First-principles data

[r²SCAN+rVV10] ordered Sr0.2Ca0.8Te [I4/mmm, #139], at 300 K: lattice thermal conductivity along the a axis = 8.9 W/m-K, κL,b = 8.9 W/m-K, lattice thermal conductivity along [001] = 5.7 W/m-K
[revTPSS] B6O [R-3m]: isotropic shear modulus = 207 GPa, E_iso = 479 GPa, aggregate Poisson's ratio = 0.154, elastic stiffness constant C11 = 588 GPa, elastic stiffness constant C12 = 127 GPa, elastic stiffness constant C13 = 51.1 GPa [experiment: shear modulus = 204 GPa (isotropic average), Young's modulus = 470 GPa (ceramic, 298 K, with <1% boron, extrapolated to zero porosity)]
[r2SCAN] intermetallic La12Ni6Al [Im-3, #204]: La 5d orbital occupancy per atom = 2.3, La 5d-band center vs. EF (occupied states) = -1.62 eV, La 4f orbital occupancy per atom = 0.2, La 4f-band center vs. EF (occupied states) = -1.45 eV, Ni 3d orbital occupancy per atom = 8.8, Ni 3d-band center vs. EF (occupied states) = -2.14 eV
[HSE06] melt-quenched amorphous Nb0.2857O0.7143, Bi_Nb (remark: this method missed its lab check; a learned potential made the glass): site-to-site standard deviation of the vertical transition level (+1 → 0) relative to the valence band maximum = 0.73 eV, site-to-site standard deviation of the vertical transition level (-1 → 0) relative to the valence band maximum = 0.53 eV, site-to-site standard deviation of the vertical transition level (-1 → -2) relative to the valence band maximum = 0.54 eV, site-to-site standard deviation of the vertical transition level (-2 → -1) relative to the valence band maximum = 0.21 eV
[rVV10] C29H23OP [Cc, #9]: mean atomic volume = 10.0 A^3/atom [experiment: volume = 10.57 Å³/atom (273 K, diffraction)]
[r²SCAN with HSE06 band edges] BaNbSbO6 [P-31c, #163], K_Ba: no. of unpaired e⁻ (charge +1) = 0.00, no. of unpaired e⁻ (charge 0) = 1, no. of unpaired e⁻ (charge -1) = 0.00
[HSE06] wurtzite aluminum nitride [P63mc, #186], Mg_Al-Va_Al associate (remark: Mg_Al–v_Al(-4) may not be converged; Mg_Al–v_Al can rearrange into a lower defect): μ_spin(q = -4) = 0 μ_B
[r2SCAN] intermetallic ScMg2Pt9 [P4/mmm, #123]: real part of the dielectric function at 633 nm = 2.8, optical dielectric constant (imaginary part, 633 nm) = 23
[r²SCAN with HSE06 band edges] ordered Sc0.5Al0.5N [Pmc21, #26], C_N, site 2a at 0 0.18 0.56: emission FWHM at 300 K for electron capture in charge state 0 = 0.52 eV
[r2SCAN] hafnium nickel silicide HfNi2Si2 [I4/mmm, #139]: formation energy per atom = -0.77 eV atom⁻¹
[r²SCAN shifted to the HSE06 gap] Fr3AmSb2O6 [P-3m1]: no(589 nm) = 1.95, nc(589 nm) = 1.85
[r2SCAN] intermetallic CuAl [P21/m, #11]: Fermi-level density of states = 0.21 per eV per atom
[PBEsol] TiRe2Mo [Fm-3m]: λep = 0.229, mean free path of electrons at 300 K = 16.87 nm
[r2SCAN] LaNbRh2Bi2 [Pmn21]: energy above hull (E_hull) = 67 meV/atom, cohesion energy = 4.94 eV atom⁻¹, calculated density = 9.98 g/cm3, DFT+SOC formation energy = -0.598 eV atom⁻¹
[r2SCAN] intermetallic WAl3 [C2/m, #12], Zr_W (11-fold site), 6.25% Zr: DOS near EF (about ±0.4 eV) = 0.219 states/eV per atom
[r²SCAN+rVV10] C16H26Cl2N2O16 [P-1, #2]: shear modulus μ = 7.8 GPa, Young's modulus (Y) = 20.8 GPa, negative ratio of transverse to axial strain = 0.33, calculated density = 1.74 g/cm3, bulk modulus under hydrostatic loading = 19.5 GPa, universal anisotropy index (5G_V/GR + KV/KR − 6) = 3.3
[r²SCAN+rVV10, from the Fermi surface] intermetallic PbBi3 [R-3m, #166]: average unscreened plasma frequency = 4.06 eV
[r2SCAN] ordered SnTiS1.5Te2.5 [P3m1, #156]: DOS near EF (about ±0.4 eV) = 0.534 states/eV per atom
[r²SCAN+rVV10] Y3SiTe2 [C2/c, #15]: hyperbolic bandwidth = 0.00 eV, ⟨ε2^inter⟩ (800–2500 nm) = 3.9
[r2SCAN] lanthanum manganese zinc carbide La2MnZnC [P4/mmm, #123]: average QTAIM atomic volume of La = 24.0 Å^3, average QTAIM atomic volume of Mn = 19.2 Å^3, average QTAIM atomic volume of Zn = 29.2 Å^3, average QTAIM atomic volume of C = 15.4 Å^3
[vdW-DF2] potassium bifluoride [R-3m, #166]: mean atomic volume = 17.5 A^3/atom [experiment: KHF2 (I4/mcm): volume = 13.68 Å³/atom (diffraction)]
[HSE06] amorphous Si3N4, In on Si's site (remark: this method missed its lab check in oxides; a learned potential made the glass; only 2 of 6 sites gave a value): site-to-site standard deviation of the vertical transition level (0 → -1) relative to the valence band maximum = 0.89 eV, site-to-site standard deviation of the vertical transition level (-2 → -1) relative to the valence band maximum = 0.28 eV, site-to-site standard deviation of the vertical transition level (-2 → -3) relative to the valence band maximum = 0.20 eV
[r2SCAN] Nb6SiSb [Pm-3, #200], O_i (remark: in a cell of 16 atoms): interstitial oxygen binding energy = 2.54 eV, change in cell volume induced by one extra oxygen atom = 11.8 Å^3
[r2SCAN] intermetallic HfTiMoAg [P4mm, #99]: calculated density = 10.07 g/cm3, mean distance to the closest neighbouring atom = 2.782 Å, lattice constant a = 3.287 Å, cell length c = 6.563 Å, ⟨d⟩ from the Ag site to its 14 NNs = 3.086 Å